Calculated properties

formula & symmetry & functional & computed least direct gap [eV] & observed \\
\hline
Li2PtO3 & No. 12 & HSE06 & 3.81 & band gap 2.3 eV (UV-visible reflectance) \\
PdICl & No. 18 & HSE06 & 1.67 & - \\